Simulation summary

Q: What does DFT-r2SCAN give for Mg4Ag [I4/m]?
A: The plasma frequency is 6.61 eV, the rms Fermi velocity is 11.0 ×10⁵ m/s, the resistivity times mean free path is 13.1 ×10⁻¹⁶ Ω m², the lowest plasma frequency is 6.20 eV, the highest plasma frequency is 6.80 eV and the resistivity times mean free path along best axis is 12.3 ×10⁻¹⁶ Ω m².

Task: estimate the DFT-r2SCAN result for Ba3Pd7In2 [R-3m].
Answer: plasma frequency 3.13 eV, rms Fermi velocity 4.57 ×10⁵ m/s, resistivity times mean free path 24.2 ×10⁻¹⁶ Ω m², lowest plasma frequency 2.65 eV, highest plasma frequency 3.92 eV and resistivity times mean free path along best axis 16.2 ×10⁻¹⁶ Ω m²

Task: estimate the DFT-r2SCAN result for NiInTiS3 [P21/m].
Answer: plasma frequency 1.64 eV, rms Fermi velocity 2.15 ×10⁵ m/s, resistivity times mean free path 42.8 ×10⁻¹⁶ Ω m², lowest plasma frequency 0.79 eV, highest plasma frequency 2.42 eV and resistivity times mean free path along best axis 20.6 ×10⁻¹⁶ Ω m²

Q: What does DFT-r2SCAN give for monoclinic LaMg3Ir [P2_1/m, monoclinic]?
A: The plasma frequency is 3.06 eV, the rms Fermi velocity is 4.14 ×10⁵ m/s, the resistivity times mean free path is 23.4 ×10⁻¹⁶ Ω m², the lowest plasma frequency is 2.71 eV, the highest plasma frequency is 3.60 eV and the resistivity times mean free path along best axis is 17.5 ×10⁻¹⁶ Ω m².

Task: estimate the DFT-r2SCAN result for orthorhombic Y3Zn2Si3 [Cmcm, orthorhombic].
Answer: plasma frequency 2.70 eV, rms Fermi velocity 3.47 ×10⁵ m/s, resistivity times mean free path 25.1 ×10⁻¹⁶ Ω m², lowest plasma frequency 2.42 eV, highest plasma frequency 3.04 eV and resistivity times mean free path along best axis 20.5 ×10⁻¹⁶ Ω m²

Q: What does DFT-r2SCAN give for Nb2W3B2 [C2/m]?
A: The plasma frequency is 3.70 eV, the rms Fermi velocity is 4.55 ×10⁵ m/s, the resistivity times mean free path is 18.1 ×10⁻¹⁶ Ω m², the lowest plasma frequency is 3.49 eV, the highest plasma frequency is 4.04 eV and the resistivity times mean free path along best axis is 15.8 ×10⁻¹⁶ Ω m².

Q: What does DFT-r2SCAN give for tetragonal Zn2InAl2 [I4/mmm, tetragonal]?
A: The plasma frequency is 8.18 eV, the rms Fermi velocity is 14.3 ×10⁵ m/s, the resistivity times mean free path is 10.8 ×10⁻¹⁶ Ω m², the lowest plasma frequency is 5.61 eV, the highest plasma frequency is 9.20 eV and the resistivity times mean free path along best axis is 8.62 ×10⁻¹⁶ Ω m².

Q: What does DFT-r2SCAN give for rhombohedral Ag8ZnGa6 [R-3, rhombohedral]?
A: The plasma frequency is 4.39 eV, the rms Fermi velocity is 7.08 ×10⁵ m/s, the resistivity times mean free path is 19.4 ×10⁻¹⁶ Ω m², the lowest plasma frequency is 4.07 eV, the highest plasma frequency is 4.54 eV and the resistivity times mean free path along best axis is 18.6 ×10⁻¹⁶ Ω m².

Q: What does DFT-r2SCAN give for rhombohedral Sr3Cu2Al7 [R-3m, rhombohedral]?
A: The plasma frequency is 4.49 eV, the rms Fermi velocity is 6.54 ×10⁵ m/s, the resistivity times mean free path is 16.7 ×10⁻¹⁶ Ω m², the lowest plasma frequency is 3.89 eV, the highest plasma frequency is 4.76 eV and the resistivity times mean free path along best axis is 15.4 ×10⁻¹⁶ Ω m².

Task: estimate the DFT-r2SCAN result for monoclinic Ca3Cu2Ge4 [C2/m, monoclinic].
Answer: plasma frequency 3.62 eV, rms Fermi velocity 5.28 ×10⁵ m/s, resistivity times mean free path 22.1 ×10⁻¹⁶ Ω m², lowest plasma frequency 2.26 eV, highest plasma frequency 4.22 eV and resistivity times mean free path along best axis 15.8 ×10⁻¹⁶ Ω m²

Q: What does DFT-r2SCAN give for monoclinic Sr2Mg2Au [C2/c, monoclinic]?
A: The plasma frequency is 3.17 eV, the rms Fermi velocity is 4.22 ×10⁵ m/s, the resistivity times mean free path is 22.0 ×10⁻¹⁶ Ω m², the lowest plasma frequency is 2.66 eV, the highest plasma frequency is 3.76 eV and the resistivity times mean free path along best axis is 17.0 ×10⁻¹⁶ Ω m².

Task: estimate the DFT-r2SCAN result for tetragonal Ni4RhPt5 [P4/mmm, tetragonal].
Answer: plasma frequency 6.44 eV, rms Fermi velocity 4.62 ×10⁵ m/s, resistivity times mean free path 6.62 ×10⁻¹⁶ Ω m², lowest plasma frequency 5.51 eV, highest plasma frequency 6.86 eV and resistivity times mean free path along best axis 5.78 ×10⁻¹⁶ Ω m²

Q: What does r²SCAN+rVV10 give for tetragonal La2RhBi4 [P-4m2, tetragonal]?
A: The plasma frequency is 3.46 eV, the rms Fermi velocity is 4.05 ×10⁵ m/s, the resistivity times mean free path is 19.5 ×10⁻¹⁶ Ω m², the lowest plasma frequency is 1.10 eV, the highest plasma frequency is 4.16 eV and the resistivity times mean free path along best axis is 13.7 ×10⁻¹⁶ Ω m².

Q: What does DFT-r2SCAN give for monoclinic Ca4Ag2Au5 [P2/m, monoclinic]?
A: The plasma frequency is 4.69 eV, the rms Fermi velocity is 7.77 ×10⁵ m/s, the resistivity times mean free path is 18.4 ×10⁻¹⁶ Ω m², the lowest plasma frequency is 4.36 eV, the highest plasma frequency is 5.21 eV and the resistivity times mean free path along best axis is 15.1 ×10⁻¹⁶ Ω m².

Task: estimate the DFT-r2SCAN result for Nb8V2Mo [C2/m].
Answer: plasma frequency 3.57 eV, rms Fermi velocity 2.82 ×10⁵ m/s, resistivity times mean free path 12.1 ×10⁻¹⁶ Ω m², lowest plasma frequency 3.23 eV, highest plasma frequency 4.00 eV and resistivity times mean free path along best axis 9.93 ×10⁻¹⁶ Ω m²

Task: estimate the r²SCAN+rVV10 result for monoclinic AgTi2Te4 [P2/m, monoclinic].
Answer: plasma frequency 1.69 eV, rms Fermi velocity 2.35 ×10⁵ m/s, resistivity times mean free path 46.2 ×10⁻¹⁶ Ω m², lowest plasma frequency 0.53 eV, highest plasma frequency 2.18 eV and resistivity times mean free path along best axis 30.1 ×10⁻¹⁶ Ω m²

Q: What does DFT-r2SCAN give for orthorhombic Ti3Zn2In2 [Cmmm, orthorhombic]?
A: The plasma frequency is 2.07 eV, the rms Fermi velocity is 2.43 ×10⁵ m/s, the resistivity times mean free path is 30.2 ×10⁻¹⁶ Ω m², the lowest plasma frequency is 1.45 eV, the highest plasma frequency is 2.82 eV and the resistivity times mean free path along best axis is 17.1 ×10⁻¹⁶ Ω m².

Task: estimate the DFT-r2SCAN result for cubic Gd3AlO [Pm-3m, cubic].
Answer: plasma frequency 1.80 eV, rms Fermi velocity 2.61 ×10⁵ m/s and resistivity times mean free path 44.7 ×10⁻¹⁶ Ω m²

Task: estimate the DFT-r2SCAN result for monoclinic Ti2VMo6 [C2/m, monoclinic].
Answer: plasma frequency 4.71 eV, rms Fermi velocity 4.20 ×10⁵ m/s, resistivity times mean free path 10.5 ×10⁻¹⁶ Ω m², lowest plasma frequency 4.27 eV, highest plasma frequency 5.01 eV and resistivity times mean free path along best axis 9.18 ×10⁻¹⁶ Ω m²

Task: estimate the DFT-r2SCAN result for Ba2LaB18 [P4/mmm].
Answer: plasma frequency 3.15 eV, rms Fermi velocity 8.20 ×10⁵ m/s, resistivity times mean free path 41.6 ×10⁻¹⁶ Ω m², lowest plasma frequency 2.16 eV, highest plasma frequency 3.55 eV and resistivity times mean free path along best axis 33.4 ×10⁻¹⁶ Ω m²

Q: What does DFT-r2SCAN give for orthorhombic SrRuO3 [Pnma, orthorhombic]?
A: The plasma frequency is 2.93 eV, the rms Fermi velocity is 4.19 ×10⁵ m/s, the resistivity times mean free path is 24.8 ×10⁻¹⁶ Ω m², the lowest plasma frequency is 2.85 eV, the highest plasma frequency is 3.04 eV and the resistivity times mean free path along best axis is 23.8 ×10⁻¹⁶ Ω m².
Experiment gives SrRuO3 (Pnma) a plasma energy of 3.41 eV (film, Drude-Lorentz fit to ellipsometry).

Task: estimate the DFT-r2SCAN result for VRhIr6 [P4/mmm].
Answer: plasma frequency 6.60 eV, rms Fermi velocity 5.21 ×10⁵ m/s, resistivity times mean free path 6.44 ×10⁻¹⁶ Ω m², lowest plasma frequency 6.18 eV, highest plasma frequency 6.79 eV and resistivity times mean free path along best axis 6.35 ×10⁻¹⁶ Ω m²

Q: What does DFT-r2SCAN give for monoclinic Sn3P4 [C2/m, monoclinic]?
A: The plasma frequency is 4.80 eV, the rms Fermi velocity is 8.82 ×10⁵ m/s, the resistivity times mean free path is 20.2 ×10⁻¹⁶ Ω m², the lowest plasma frequency is 2.00 eV, the highest plasma frequency is 6.26 eV and the resistivity times mean free path along best axis is 12.0 ×10⁻¹⁶ Ω m².

Q: What does DFT-r2SCAN give for hexagonal CaIrIn [P-62m, hexagonal]?
A: The plasma frequency is 3.78 eV, the rms Fermi velocity is 5.53 ×10⁵ m/s, the resistivity times mean free path is 20.3 ×10⁻¹⁶ Ω m², the lowest plasma frequency is 3.38 eV, the highest plasma frequency is 3.96 eV and the resistivity times mean free path along best axis is 19.6 ×10⁻¹⁶ Ω m².